1. orpiment (As₂S₃), -1% biaxial strain in the (010) plane: r2SCAN+D3(BJ) volume 23.1 Å³ per atom; vs observed: unstrained As2S3 (P21/c): volume = 23.38 Å³/atom (diffraction)
2. Na5GaGe2 (P21/m): r2SCAN magnetic moment 0.00 μB per atom